Calculated properties

1. K₂GeMoN₄ (space group No. 82): DFT (r2SCAN) softest optical mode frequency at q = 0 (negative if unstable) 85.01 cm^-1
2. Ba2BePuS5 (space group Cmc21): r²SCAN+rVV10 convex hull distance ΔE_hull 45 meV atom⁻¹, cohesive energy 5.00 eV atom⁻¹, mass density 5.02 g/cc, formation energy with SOC -1.964 eV atom⁻¹
3. TiSc₂Li₂S₆ (space group No. 12): DFT (r2SCAN) shortest Ti–S distance 2.44 Å, shortest Sc–S distance 2.55 Å, shortest Li–S distance 2.60 Å
4. α-Dy₂S₃, for T = 600 K: DFT (r2SCAN) phonon thermal conductivity (κph) 1.8 W/m-K, monoisotopic lattice thermal conductivity 1.8 W/m-K, lattice thermal conductivity κL for 100 nm grains 1.5 W/m-K, thermal diffusivity of the lattice 0.93 mm²/s, CV 1.89 MJ/(m³ K), anharmonic phonon line width in % of frequency (heat-capacity-weighted average) 4.0
5. Au₂La(0001) (space group No. 191), half a layer of Au termination above La: DFT (r2SCAN) Au surface-atom displacement along the outward normal, referenced to the slab center -0.28 Å
6. InP channel with an amorphous B₀.₆Al₀.₄O₁.₅ dielectric: dielectric-dependent PBE0 (remark: a learned potential made the glass; this method failed its lab check) theoretical gate dielectric bandgap 8.820 eV
7. ZnMgLi₂As₂ (space group No. 115): PET-OMAD-S (machine-learned potential) bulk elastic modulus 39 GPa
8. AuKSe (space group No. 63): DFT (r2SCAN) E_form -0.85 eV atom⁻¹
9. PtNd₂Ge₂ (space group No. 141): DFT (r2SCAN) mass density 8.82 g/cc, density of states at the Fermi energy 0.551 per eV per atom
10. F-43m HoNiSb(110) on Fd-3m Si(110): r²SCAN+rVV10 with HSE06 band edges (remark: 4f levels left out) band offset VBM(film) − VBM(substrate) 0.302 eV, band offset CBM(film) − CBM(substrate) -0.400 eV
11. Y₂C (0001) deposited on SrSb₂O₆ (112̄0): r²SCAN+rVV10 (remark: this method failed a lab check: work of separation) ideal work of separation (W_sep) 4.52 J/m^2
12. HfSrS₃ (space group No. 11): DFT (r2SCAN) average volume per atom 24.0 Å³/atom
13. Al₂In₃Ta₃ (space group No. 189): DFT (r2SCAN) average volume per atom 18.7 Å³/atom
14. beta-V₂N (space group No. 162), dilute B dopant on a N site (B_N): DFT (r2SCAN) (remark: with a chemical potential of -3.22 eV for the replaced atom) impurity solution energy relative to its pure element -0.99 eV
15. Sr4GdBiO8 (space group P2/m): DFT (r2SCAN) Bi 6p orbital occupancy per atom 1.2, normalized first moment of the occupied Bi 6p projected density of states about the VBM -4.69 eV, O 2p orbital occupancy per atom 5.1, normalized first moment of the occupied O 2p projected density of states about the VBM -1.93 eV
16. cotunnite-type CaF₂: DFT (r2SCAN) mass density 3.522 g/cc, mean nearest-neighbour (NN) spacing 2.310 Å, length of lattice vector a 5.927 Å, lattice parameter b 3.563 Å, unit-cell parameter c 6.972 Å, minimum nearest-neighbour distance for Ca 2.288 Å [experiment: a = 6.018, b = 3.614, c = 7.023 Å (single crystal, single-crystal X-ray diffraction, on the paper's own axes); CaF2 (Fm-3m): density 3.18 g/cm³ (natural)]
17. Al₂SrO₄ (space group No. 5): r²SCAN+rVV10 magnetization M 0.00 μB per atom
18. W₂LaLiO₈(100) (space group No. 2): the study of adsorption in HSE06+D4 (starting from r²SCAN's structures) E_ads(H) from HSE06+D4 0.47 eV
19. scheelite-type KIO₄, vacant K site (Va_K): r²SCAN with HSE06 band edges (remark: further charges may be stable) (−/0) level relative to the valence band maximum 1.81 eV, (−/0) level's depth below the conduction band minimum 2.62 eV
20. Zr₄AmGd₃O₁₄ (space group No. 166): hybrid DFT (HSE06) theoretical E_gap 3.44 eV
21. TaRhBaO₆ (space group No. 149): DFT (r2SCAN) convex hull distance ΔE_hull 119 meV atom⁻¹, cohesive energy 5.83 eV atom⁻¹, mass density 6.20 g/cc, formation energy with SOC -2.222 eV atom⁻¹
22. MgBa₂Se₃ (space group No. 62): r²SCAN+rVV10 electron m* (∥ b) 0.34 m0, electron effective mass along a 0.50 m0, me* along c 0.67 m0
23. Zr5TaSi4 (space group P4/m): DFT (r2SCAN) product of resistivity and electron mean free path along the least favourable axis 15.9 ×10⁻¹⁶ Ω m²
24. PdSO4 (space group C2/c), F on O's site, site 8f at 0.01 0.22 0.09, in the growth that favours it most: r²SCAN with HSE06 band edges (remark: further charges may be stable) defect formation energy at the valence band maximum (q = +1) 0.05 eV
25. In₀.₃₇₅Ga₀.₆₂₅As₀.₆₂₅P₀.₃₇₅/In₀.₄₃₇₅Al₀.₃₁₂₅Ga₀.₂₅P interface (substrate: GaAs(001)): HSE06+SOC band offset CBM(second layer) − CBM(first layer) 0.310 eV, band offset VBM(first layer) − VBM(second layer) 0.584 eV, theoretical energy gap of the first layer 1.25 eV, theoretical energy gap of the second layer 2.15 eV
26. C9H6F3NOS (space group P21): r²SCAN+rVV10 energy separation between the two highest valence bands 0.00 eV
27. Ca₂GeSe₃ (space group No. 71): r²SCAN+rVV10 second-order elastic constant C11 102 GPa, second-order elastic constant C12 17.4 GPa, second-order elastic constant C13 48.5 GPa, second-order elastic constant C22 137 GPa, second-order elastic constant C23 17.9 GPa, second-order elastic constant C33 104 GPa
28. chalcopyrite AlAgSe₂: hybrid DFT (HSE06) theoretical Eg (direct) 2.31 eV [experiment: band gap 2.55 eV]
29. PdP2 (space group C2/c), (100) surface, ending in P over Pd: DFT (r2SCAN) P surface-atom displacement along the outward normal, referenced to the slab center -0.29 Å
30. BiPd₃ (space group No. 194): DFT (r2SCAN) real dielectric function ε1(633 nm) -7.5, imaginary part of the relative permittivity at 633 nm 24
31. NiAs (101̄0) deposited on tetragonal ZrO₂ (100): r²SCAN+rVV10 (remark: this method failed a lab check: work of separation) ideal work of separation (W_sep) 0.72 J/m^2
32. Zr3Ir (space group I-42m): DFT (r2SCAN) E_form -0.57 eV atom⁻¹